{"compound": "MoGaAl4", "space_group": "No. 182", "method": "r²SCAN", "ρ [g cm⁻³]": 4.98, "E_compound − E_competing phases [meV per atom]": 60, "crystal binding energy relative to isolated atoms [eV/atom]": 4.00, "N(E_F) [per eV per atom]": 0.14}
{"compound": "glassy Co-B-Si-Fe (16 at.% B, 12 at.% Si and 5 at.% Fe, balance Co)", "method": "r²SCAN", "remark": "a learned potential made the glass", "mass density [g cm⁻³]": 7.82}
{"compound": "SrY2F8", "space_group": "No. 12", "method": "r²SCAN", "ρ [g cm⁻³]": 4.78, "E_compound − E_competing phases [meV per atom]": 22, "crystal binding energy relative to isolated atoms [eV/atom]": 5.96}
{"compound": "ReFeNi2", "space_group": "No. 12", "method": "r²SCAN", "ρ [g cm⁻³]": 12.34, "E_compound − E_competing phases [meV per atom]": 80, "crystal binding energy relative to isolated atoms [eV/atom]": 5.42, "N(E_F) [per eV per atom]": 0.62}
{"compound": "ordered Cs0.25Rb0.75IrTaO6", "space_group": "No. 149", "method": "r²SCAN", "ρ [g cm⁻³]": 6.10, "E_compound − E_competing phases [meV per atom]": 110, "crystal binding energy relative to isolated atoms [eV/atom]": 5.46}
{"compound": "Si-Al-B-O glass (cation ratio Si:Al:B = 76:18:6)", "method": "r2SCAN+rVV10", "remark": "a learned potential made the glass", "mass density [g cm⁻³]": 2.278, "tensile modulus [GPa]": 70.695, "average coordination number of the cations": 3.956, "avg. bond length [Å]": 1.631, "energy of formation from the elements [eV/atom]": -2.947}
{"compound": "3R-cuprous aluminate", "method": "HSE06", "ρ [g cm⁻³]": 5.108, "⟨d_NN⟩ [Å]": 1.873, "lattice parameter a [Å]": 2.855, "length of lattice vector c [Å]": 16.93, "mean nearest-neighbour (NN) distance of aluminum for a coordination number of 6 [Å]": 1.908, "experiment": "density = 5.104 g/cm³ (rhombohedral, X-ray), a = 2.856, c = 16.94 Å (295 K, powder X-ray diffraction)"}
{"compound": "K2Bi8Se13", "space_group": "No. 12", "method": "r2SCAN+rVV10", "ρ [g cm⁻³]": 6.71, "E_compound − E_competing phases [meV per atom]": -4, "crystal binding energy relative to isolated atoms [eV/atom]": 3.11}
{"compound": "Zn-Sn-In-Ga-O glass (cation ratio Zn:Sn:In:Ga = 33:26:21:20)", "method": "r2SCAN+rVV10", "remark": "a learned potential made the glass", "mass density [g cm⁻³]": 6.08}
{"compound": "LaPdCuSi2", "space_group": "No. 119", "method": "r²SCAN", "ρ [g cm⁻³]": 6.84, "E_compound − E_competing phases [meV per atom]": 0, "crystal binding energy relative to isolated atoms [eV/atom]": 5.04, "N(E_F) [per eV per atom]": 0.36}
{"compound": "BiCrO3", "space_group": "Pnma", "method": "r2SCAN+U", "ρ [g cm⁻³]": 8.80, "E_compound − E_competing phases [meV per atom]": 19, "experiment": "BiCrO3 (perovskite, C2/c): density = 8.715 g/cm³ (from unit-cell volume)"}
{"compound": "BaBiSe2F", "space_group": "P4/nmm", "method": "optB86b-vdW", "ρ [g cm⁻³]": 6.43, "E_compound − E_competing phases [meV per atom]": 31}
{"compound": "Hf33.4Al1.8O55.8N9.1 glass", "method": "r2SCAN+rVV10", "remark": "a learned potential made the glass", "mass density [g cm⁻³]": 9.56}
{"compound": "Ti3N", "space_group": "No. 182", "method": "r²SCAN", "ρ [g cm⁻³]": 4.75, "crystal binding energy relative to isolated atoms [eV/atom]": 5.79, "N(E_F) [per eV per atom]": 0.347}
{"compound": "BaSc3Os2Ge", "space_group": "No. 129", "method": "r²SCAN", "ρ [g cm⁻³]": 7.88, "E_compound − E_competing phases [meV per atom]": 29, "crystal binding energy relative to isolated atoms [eV/atom]": 5.47, "N(E_F) [per eV per atom]": 0.55}
{"compound": "marshite (copper iodide)", "method": "r²SCAN", "ρ [g cm⁻³]": 5.79, "E_compound − E_competing phases [meV per atom]": 22, "crystal binding energy relative to isolated atoms [eV/atom]": 2.77, "experiment": "density = 5.63 g/cm³ (298 K), cohesive energy = 2.66 eV per atom (heats of formation)"}